Compound; Space group; Case; lab value; Method; Remark; Result
Sn3NiCo2; C2/m, No. 12; on the lattice of Co2NiAl3; -; r²SCAN; -; density of states within about 0.2 eV of the Fermi level 0.487 states/eV per atom
In–Si–Te glass (12 at.% In, 20 at.% Si and 68 at.% Te); -; -; -; r²SCAN+rVV10; "a learned potential made the glass; this method failed its lab check; its conductivities tend to be low"; "Allen-Feldman thermal conductivity at 300 K 0.115 W/(m K); thermal diffusivity at 300 K 0.104 mm²/s"
InAu4Ti; Pmmm, No. 47; -; -; r²SCAN with spin–orbit coupling; -; orbital moments (spins along a, Ti) 0.004 μB
ScSr2S3; P-3m1, No. 164; -; -; r²SCAN; -; "elastic constant (C11) 117 GPa; elastic constant (C12) 33.5 GPa; elastic constant (C13) 44.4 GPa; elastic constant (C33) 123 GPa; elastic constant (C44) 57.1 GPa; elastic constant (C14) 16.3 GPa"
Co3Ge; Cmcm, No. 63; -; -; r²SCAN with spin–orbit coupling; -; spin magnetisation 1.09 T
PdHgCs2Cl6; I4/mmm, No. 139; -; -; r²SCAN; -; r2SCAN gap without the coupling 1.12 eV
Li2Rb2SeS; P4mm, No. 99; -; -; HSE06; -; calculated band gap 3.62 eV
Hf5Ti5Ge6; Amm2; -; -; r²SCAN; -; volume 17.3 Å³ per atom
InPtCoTi; F-43m, No. 216; -; -; r²SCAN; -; "plasma frequency 1.99 eV; rms Fermi velocity 3.14 ×10⁵ m/s; resistivity times mean free path 40.2 ×10⁻¹⁶ Ω m²; spin polarisation of current 89 %"
Sc3As2; Pnma, No. 62; -; -; r²SCAN; -; "permittivity at 633 nm (ε1) 6.6; permittivity at 633 nm (ε2) 7.6"
Ga in place of Si at the interface of Er3Si5(0001) on Si(111); -; 1.3×10¹⁴ per cm²; -; r²SCAN; "a nearly equal site gives another shift; an idealized interface; this method failed its lab check"; "energy relative to the main interface site (in place of Si, in the second atomic layer of Er3Si5) 0.07 eV; energy relative to the main interface site (in place of Si, in the interior of Er3Si5) -0.08 eV"
Cr5Co4O19; P-1, No. 2; -; -; r²SCAN+U+rVV10; -; "largest atomic moment 2.51 μB; magnetisation 0.00 T; lead of parallel spins over the best other order -8 meV per magnetic atom"
RuMg2Sc; Immm, No. 71; -; -; r²SCAN; -; "unscreened plasma energy of free electrons 3.82 eV; least unscreened plasma energy over polarisations 2.85 eV; lowest plasmon 12.83 eV; sunlight absorbed by an opaque piece 43 %; daylight through a 10 nm film 22 %; width of hyperbolic range 0.00 eV"
Ni5Nb; F-43m, No. 216; -; -; r²SCAN; -; volume 11.6 Å³ per atom
AlIn2As3; P3m1, No. 156; on the lattice of In2AlP3; -; HSE06; -; calculated smallest direct gap 1.652 eV
tetragonal GeO2; -; Si substituting for Ge complexed with an O vacancy; -; PBE0; -; transition level above valence band (+2/0) 3.09 eV
CsAgCl2; Cmcm; F on Cl's site, site 4c at 0 0.72 0.25, in the growth that favours it most; -; r²SCAN+rVV10 with HSE06 band edges; -; formation energy with Fermi level in mid gap 0.15 eV
ZnAgY; C2/m, No. 12; -; -; r²SCAN; -; energy of formation -0.35 eV per atom
BaAgGaSn2; I4mm; -; -; PBEsol; -; energy of formation -0.49 eV per atom
Pt2W; Cmcm, No. 63; -; -; r²SCAN; -; "elastic constant (C44) 24.0 GPa; elastic constant (C55) 135 GPa; elastic constant (C66) 152 GPa"
Ni2Mn; P4/mmm, No. 123; double counting: fixed, bands: pbesol, kelvin: 600; -; PBEsol+DMFT at 600 K with a fixed double counting; -; magnetic ions' share of the states at the poorer edge of the gap by DMFT, taken as 0 if there is no gap or a wide band sets it 0.00 %
NaAlSi3O8; Pc; -; NaAlSi3O8 (P-1): volume 12.77 Å³/atom (diffraction); r²SCAN; -; volume 13.2 Å³ per atom
Sn7Ti3O20; Cmmm, No. 65; Ho substituting for Sn, site 2c at 0.5 0 0.5, in the growth that favours it most; -; r²SCAN with HSE06 band edges; further charges may be stable; formation energy with Fermi level in mid gap 0.97 eV
tetragonal Fe8Sr8O23; -; -; -; r²SCAN+U; -; "reflectance (450 nm) 27 %; reflectance (550 nm) 21 %; reflectance (633 nm) 23 %; reflectance (650 nm) 24 %"
ZnAuNiY; R3m, No. 160; +2.25% biaxial strain in the (0001) plane; -; PBEsol; -; calculated band gap 0.00 eV
Ni8Ir2Fe; C2/m, No. 12; -; -; r²SCAN; doubtful; volume 11.5 Å³ per atom
KFePt2O6; P-31m; temperature: 300; -; Boltzmann equation in PET-OMat, on a structure that the potential relaxed and DFT didn't; -; "share of the lattice thermal conductivity that is tunnelling between modes at 300 K by the Boltzmann equation in a learned potential 2.98 %; share of the heat-carrying phonons' scattering that is by four-phonon collisions at 300 K by the Boltzmann equation in a learned potential 6.8 %; free path beyond which half of the heat is carried at 300 K by the Boltzmann equation in a learned potential 21.2 nm; lattice thermal conductivity along a at 300 K by the Boltzmann equation in a learned potential 9.98 W/(m K); lattice thermal conductivity along b at 300 K by the Boltzmann equation in a learned potential 9.98 W/(m K); lattice thermal conductivity along c at 300 K by the Boltzmann equation in a learned potential 1.14 W/(m K)"
MoZrP; Pnma, No. 62; -; -; r²SCAN; -; "wavelength (dip in reflectance) 650 nm; reflectance (dip in reflectance) 47 %"
EuCsO2; P63/mmc, No. 194; -; -; r²SCAN; -; "energy above hull 0.0 meV/atom; cohesive energy 4.60 eV/atom; density 6.80 g/cm³"
Ca3Ir2Ge4; C2/m; -; -; r²SCAN; -; "colour CIELAB (L*) 72; colour CIELAB (a*) -2; colour CIELAB (b*) 1; colour CIELAB (C*) 2"
polar orthorhombic HfO2; Pca21, No. 29; Rh substituting for Hf; -; r²SCAN with HSE06 band edges; further charges may be stable; "transition level above valence band (-1/-2) 3.65 eV; transition level below conduction band (-1/-2) 2.43 eV; transition level above valence band (-2/-3) 4.20 eV; transition level below conduction band (-2/-3) 1.88 eV"
SnCo2Sc; Fm-3m, No. 225; at 15 GPa; -; PBEsol; -; lowest optical phonon at the zone centre (negative if imaginary) 219.6 cm⁻¹